hybrid DFT (HSE06) run on ordered Cd0.8Zn0.2Te [R3m, #160] finished: net spin moment = 0.00 μB per atom
DFT (r2SCAN) run on Sr3Ir4Zn2 [C2/m] finished: net spin moment = 0.12 μB per atom
DFT (r2SCAN) run on Al3Cu2NiScY2 [Amm2, #38] finished: average QTAIM atomic volume of Y = 15.6 Å³, average QTAIM atomic volume of Sc = 11.8 Å³, average QTAIM atomic volume of Ni = 25.7 Å³, average QTAIM atomic volume of Cu = 23.7 Å³, average QTAIM atomic volume of Al = 15.1 Å³
DFT (PBEsol) run on Ga3Al5P7As [R3m], +1.5% biaxial strain in the (0001) plane finished: calculated minimum direct band gap = 1.419 eV
DFT (r2SCAN) run on In6NAs5 [Cm, #8], Sn atom occupying an As lattice site (site 2 of 3), substituted fraction x = 1/15 (remark: doubtful: the moment doesn't fit the electron count, so bands are partly filled on this k-mesh) finished: net magnetic moment of the simulation cell (spin only) = 0.871 μB, highest spin moment of any atom = 0.180 μB
DFT (r2SCAN) run on Mg3ZnO4 [P4/mmm], (111) surface, ending in ZnO over MgO, from the bulk band edges finished: surface electron affinity χ = 1.58 eV
DFT (r2SCAN) run on TaMn2Ba4SbO11F [Cm, #8], (2 0 -3) slab (remark: may be polar) finished: surface formation energy = 0.97 J m⁻²
vdW-DF3-opt2 run on Ce2O3 [P-3m1] finished: unit-cell parameter a = 3.818 Å, c-axis lattice parameter = 5.984 Å [measured: a = 3.892, c = 6.059 Å (hexagonal)]
r²SCAN with HSE06 band edges run on MgTe2O5 [Pbcn, #60], Li atom occupying a Mg lattice site finished: (-1/0) thermodynamic transition level above the valence band edge = 0.05 eV, (-1/0) thermodynamic transition level below the conduction band edge = 3.32 eV
DFT (r2SCAN) run on Cu3Au-type Cu3Pt finished: Pt–Cu nearest-neighbor distance = 2.61 Å
a fit to the RPA's screening (on r²SCAN's bands) run on Na2HgSiTe4 [I-42m] finished: inverse screening length = 1.12 Å⁻¹
DFT (r2SCAN) run on CeNiGa2 [Cmmm] finished: Ni–Ga nearest-neighbor distance = 2.39 Å, Ce–Ga nearest-neighbor distance = 3.18 Å
r²SCAN with spin–orbit coupling run on WCu2S4 [P-42m, #111] finished: Seebeck tensor component S_aa at 900 K without doping = 192 uV/K, Seebeck coefficient S_c of the undoped material at 900 K = -261 uV/K
hybrid DFT (HSE06) run on DyCu3S3 [R-3] (remark: 4f levels left out) finished: calculated band gap E_g = 2.19 eV [measured: DyCu3S3 (trigonal, P-3): band gap 1.6 eV (conductivity)]
DFT (r2SCAN) run on AlPO4 [I-4, #82] finished: Raman shift of the strongest line = 305 cm⁻¹, area % of the strongest Raman peak = 60, scattering efficiency per unit path length and solid angle of the strongest Raman peak = 38 ×10⁻⁹ per cm per sr, Raman scattering efficiency dS/dΩ summed over all modes = 64 ×10⁻⁹ per cm per sr, Tr(ε_∞)/3 = 2.09 [measured: AlPO4 (P3221): electronic permittivity 2.35 (along c, optical value quoted from Weber's handbook)]
hybrid DFT (HSE06) run on ilmenite-type VCuO3 [R-3, #148] finished: calculated minimum direct band gap = 1.463 eV
hybrid DFT (HSE06) run on AgBiVO5 [P-1] finished: calculated band gap E_g = 1.86 eV
DFT (r2SCAN) run on orthorhombic PbSrO3 [Pnma, #62], (0 0 1) slab, top layer 2 O, then O finished: mean in-plane tensile surface stress = 1.7 N/m
DFT (r2SCAN) run on Zr3Hf4N [Cmc21, #36] finished: crystal density = 10.40 g/cc, energy relative to competing phases = 25 meV atom⁻¹, crystal binding energy relative to isolated atoms = 6.43 eV/atom, density of states at the Fermi energy = 0.57 per eV per atom
DFT (r2SCAN) run on CaSi2 [I41/amd, #141], Cd atom occupying a Ca lattice site, substituted fraction x = 1/18 finished: unit-cell parameter a = 4.260 Å, c-axis lattice parameter = 13.51 Å, average bond length at the dopant site (12 nearest neighbors) = 3.165 Å, ΔV_atom/V_atom = -0.108 %
DFT (r2SCAN) run on Na2BSO4F3 [P-1, #2] finished: electron DOS effective mass = 0.58 m₀, N_c at 300 K = 1.1e+19 cm^-3, energy offset of the second conduction band from the first = 2.29 eV, valence-band density-of-states effective mass = 27 m₀, effective density of states at the valence band edge at 300 K = 3.5e+21 cm^-3, energy separation ΔE to the next valence band = 0.00 eV
r²SCAN+rVV10 run on Ba6As3IBr2 [C2/m, #12] finished: formation energy per atom = -1.84 eV/atom
hybrid DFT (HSE06) run on CrBaSeO6 [C2, #5] finished: calculated band gap E_g = 2.89 eV
DFT (r2SCAN) run on PdNiZr [C2/m, #12] finished: EFG V_zz (Zr) = -0.98 ×10²¹ V/m², zirconium electric field gradient (EFG) asymmetry parameter = 0.26, unsigned quadrupole coupling constant (QCC) of Zr = 4.18 MHz, highest nuclear quadrupole resonance frequency of zirconium = 1.24 MHz, EFG V_zz (Ni) = -5.92 ×10²¹ V/m², nickel electric field gradient (EFG) asymmetry parameter = 0.32
DFT (r2SCAN) run on AuCuLa2 [Amm2, #38] finished: formation energy per atom = -0.52 eV/atom
DFT (PBEsol) run on Sn3SbO4F3 [R3, #146] finished: bulk modulus B = 16 GPa
DFT (r2SCAN) run on AuRh5Zr6 [Immm, #71] finished: N_4d(E_F) of Zr in states/(eV·Zr atom) = 1.01, N_4d(E_F) of Rh in states/(eV·Rh atom) = 0.64, N_5d(E_F) of Au in states/(eV·Au atom) = 0.13
DFT (r2SCAN) run on RuScGe [Pnma, #62] finished: N_3d(E_F) of Sc in states/(eV·Sc atom) = 0.91, N_4d(E_F) of Ru in states/(eV·Ru atom) = 0.95, N_4s(E_F) of Ge in states/(eV·Ge atom) = 0.029, N_4p(E_F) of Ge in states/(eV·Ge atom) = 0.53
r²SCAN+D3(BJ) run on N [P42/mnm] finished: calculated band gap E_g = 7.62 eV [measured: N2 (Pa-3): optical gap 8.5 eV (film, 6 K, VUV absorption)]
r²SCAN with spin–orbit coupling run on Y4Te3Se4 [C2/m, #12], valence-band holes finished: S (900 K, doping 1e+18 cm⁻³) = 736 uV/K, S (900 K, doping 1e+19 cm⁻³) = 542 uV/K, S (900 K, doping 1e+20 cm⁻³) = 344 uV/K, S (900 K, doping 1e+21 cm⁻³) = 150 uV/K
r²SCAN+rVV10 run on BaPtSb2 [P2/m] finished: bulk modulus B = 52 GPa
r²SCAN+rVV10 run on cubic V3Sn (111) on rhombohedral RbTmO2 (0001) finished: closest atomic contact across the interface = 3.77 Å, dipole potential step across the interface = 2.53 eV